First-principles data

Q: What does r2SCAN meta-GGA give for Nb₆Mo₅Co in Immm?
A: The net spin moment is 0.0 μ_B/atom.

Q: What does r2SCAN meta-GGA give for LaRuIrB₂ in I-4m2?
A: The average volume per atom is 16 Å^3/atom.

Task: estimate the r2SCAN meta-GGA result for SrAl2O4 in C2 (remark: signs depend on the cell's orientation).
Answer: electro-optical coefficient r43 -1.37 pm/V, electro-optical coefficient r22 -1.19 pm/V, electro-optical coefficient r32 -1.01 pm/V, electro-optical coefficient r12 -0.57 pm/V, electro-optical coefficient r41 0.52 pm/V and electro-optical coefficient r63 0.42 pm/V

Q: What does r2SCAN meta-GGA give for La₂IrAuGa in P2₁/m (remark: metallic, and in good metals electrons carry most of the heat)?
A: The B/G ratio is 4.94, the speed of sound (longitudinal) is 2.89 km/s, the S-wave velocity V_S is 1.15 km/s, the mean sound speed is 1.31 km/s, the T_D is 134 K and the minimum phonon thermal conductivity is 0.34 W/m-K.

Task: estimate the r2SCAN meta-GGA result for CaMg₂Au₄ in Immm.
Answer: mean Bader charge on calcium atoms 1.45 e, mean Bader charge on magnesium atoms 1.60 e and mean Bader charge on gold atoms -1.16 e

Q: What does r²SCAN+rVV10 give for Cs₃La₂ScSe₆ in C2/m?
A: The electric field gradient V_zz at La is 5.70 ×10²¹ V/m², the quadrupole asymmetry parameter for lanthanum is 0.06, the La NQCC (absolute value) is 28.4 MHz, the frequency of the uppermost La NQR line is 6.08 MHz, the electric field gradient V_zz at Sc is 0.24 ×10²¹ V/m² and the quadrupole asymmetry parameter for scandium is 0.53.

Q: What does r2SCAN meta-GGA give for CaSi on CdTe(110)?
A: The interface energy is -0.87 J m-2.

Task: estimate the r²SCAN+rVV10 result for WRh₃As₅ in P-4c2.
Answer: net spin moment 0.0 μ_B/atom

Q: What does r²SCAN+U give for MnCr(PO4)2 in P21/m (at 300 K)?
A: The κ_L along a in a single 100 nm grain is 6.1 W/m-K, the b-axis lattice thermal conductivity of a single 100 nm grain is 6.4 W/m-K and the intragrain lattice thermal conductivity along c for a grain size of 100 nm is 5.5 W/m-K.

Task: estimate the r2SCAN meta-GGA result for CdAlSbTe in R3m.
Answer: lattice thermal conductivity along the a axis at 300 K from the Boltzmann transport equation with r2SCAN 9.79 W/m-K, lattice thermal conductivity along the b axis at 300 K (BTE, r2SCAN) 9.79 W/m-K, c-axis lattice thermal conductivity at 300 K from the Boltzmann transport equation with r2SCAN 7.00 W/m-K, phonon mean free path at 50% cumulative lattice thermal conductivity at 300 K (BTE, r2SCAN) 60.9 nm, Tr(κ_L)/3 of the isotopically pure material at 300 K (BTE, r2SCAN functional) 9.04 W/m-K and Γ_4ph/Γ_total of heat-carrying phonons at 300 K (r2SCAN, BTE) 20.0 %

Q: What does r2SCAN meta-GGA give for Y₅Sn₃S in P6₃/mcm?
A: The unscreened Drude ħω_p is 1.62 eV, the unscreened plasma energy (minimum over polarisation directions) is 1.51 eV, the ħω of the lowest plasmon is 13.96 eV, the solar absorptance of an opaque sample is 54 %, the visible light transmission (VLT) through a 10 nm film is 28 % and the hyperbolic window width is 0.00 eV.

Task: estimate the HSE06 hybrid DFT result for Sn₂Se₃S in R-3m.
Answer: computed monolayer band gap 1.48 eV

Task: estimate the r2SCAN meta-GGA result for BaCaV₂O₇(001) surface in Pnma (O termination above O and O).
Answer: perpendicular relaxation of the outermost oxygen atoms away from the slab's central plane 0.02 Å

Q: What does r²SCAN+U give for Bi₂CoO₆ in P4₂/mnm?
A: The DOS at E_F with SOC is 0.12 per eV per atom.

Q: What does r2SCAN meta-GGA give for Hf₆In₂Al in P-62m?
A: The (ρλ)_max (worst transport axis) is 62.9 ×10⁻¹⁶ Ω m².

Task: estimate the r2SCAN meta-GGA result for Au8InSi2 in C2/m.
Answer: g(E_F) 0.28 per eV per atom

Task: estimate the r²SCAN+rVV10 result for Rb2K2CdSb2 in R-3m.
Answer: enthalpy of formation -0.5 eV/atom

Q: What does r²SCAN+rVV10 give for LaRh (001) [Cmcm] on CrN (100) [Fm-3m] (remark: this method failed a lab check: work of separation)?
A: The separation work is 2.07 J m-2.

Task: estimate the r²SCAN+rVV10 with HSE06 band edges result for a substitutional N impurity at the Se site (N_Se) in CdZn₃Se₄ in Amm2 (2b site (0.5, 0, 0.86), under growth conditions most favorable to the defect) (remark: further charges may be stable).
Answer: formation energy at the VBM for charge state +1 3.65 eV, formation energy at the VBM for charge state 0 2.81 eV and formation energy at the VBM for charge state -1 2.89 eV

Task: estimate the r2SCAN meta-GGA result for La₂BiCuS₅ in Pnma.
Answer: u_rms(Cu) along a at 298 K 0.167 Å, root mean square displacement (RMSD) of Cu along the crystallographic b axis at 298 K 0.145 Å, rms vibrational amplitude of copper in the c direction at 298 K 0.116 Å, u_rms(S) along a at 298 K 0.104 Å, root mean square displacement (RMSD) of S along the crystallographic b axis at 298 K 0.090 Å and rms vibrational amplitude of sulfur in the c direction at 298 K 0.097 Å

Task: estimate the r²SCAN+rVV10 with HSE06 band edges result for a Cu (001) coating on MgCO₃ (10−14).
Answer: electron Schottky barrier 2.58 eV

Q: What does HSE06 hybrid DFT give for CsTi(SO4)2 in P-1?
A: The largest sphere-integrated Ti moment magnitude is 0.73 Bohr magnetons.

Task: estimate the r²SCAN+rVV10 result for SrZrO₃ (010) [Pnma] on ZnGa₂Te₄ (100) [I-4].
Answer: separation work 0.33 J m-2, shortest interfacial contact distance 2.74 Å and interface dipole potential -1.10 eV

Q: What does r2SCAN meta-GGA give for MgZr₂Rh₂ in P4/mbm?
A: The lightness in the CIE L*a*b* color space is 76, the color coordinate a* is -5, the CIE b* is 3 and the chroma in the CIE L*a*b* colour space is 6.

Q: What does r²SCAN+rVV10 give for C₇H₉NO in Pc?
A: The dE_g/dP is 5.1 meV/GPa, the computed bandgap volume deformation potential α_V is -0.05 eV, the computed V(∂E_g^dir/∂V) is -0.25 eV and the K is 10.6 GPa.

Q: What does r²SCAN+rVV10 give for SrAuCrTe₃ in P2₁/m?
A: The B/G ratio is 2.21, the speed of sound (longitudinal) is 3.07 km/s, the S-wave velocity V_S is 1.63 km/s, the mean sound speed is 1.82 km/s, the T_D is 181 K and the minimum phonon thermal conductivity is 0.39 W/m-K.

Task: estimate the MACE-MPA-0 (machine-learned potential) result for Ag₂Sb₂SeS₅ in Cm (remark: doubtful: the cell and its end members may not have kept one structure).
Answer: ΔH_mix relative to AgSbSe₃ (Cmcm) and AgSbS₃ (Cmcm) 2.298 meV atom⁻¹

Q: What does r2SCAN meta-GGA give for CeNiB₄ in I4/mmm (remark: metallic, and in good metals electrons carry most of the heat)?
A: The B/G ratio is 1.27, the speed of sound (longitudinal) is 7.90 km/s, the S-wave velocity V_S is 4.89 km/s, the mean sound speed is 5.40 km/s, the T_D is 738 K and the minimum phonon thermal conductivity is 2.1 W/m-K.

Task: estimate the r2SCAN meta-GGA result for Hf₆P₂S in C2/m.
Answer: average volume per atom 19 Å^3/atom

Q: What does r²SCAN+rVV10 give for C₁₇H₂₀O in Cc?
A: The energy above the hull (EAH) is 155 meV atom⁻¹, the cohesive energy (E_coh) is 4.84 eV/atom and the calculated density is 1.26 g/cm3.

Q: What does r2SCAN meta-GGA give for Zr₃O₃N₂ in Cmc2₁?
A: The m_e* (DOS) is 3.7 m_0, the effective density of states in the conduction band at 300 K is 1.8e+20 cm⁻³, the CB1–CB2 separation is 0.00 eV, the m_h* is 2.3 m_0, the valence band DOS mass is 4.8 m_0 and the effective density of states for holes at T = 300 K is 2.6e+20 cm⁻³.

As measured, RbCuCl3 (Pbcn) has a volume of 25.63 Å³/atom (diffraction).
Task: estimate the r²SCAN+U result for RbCuCl₃ in C2/c.
Answer: average volume per atom 26 Å^3/atom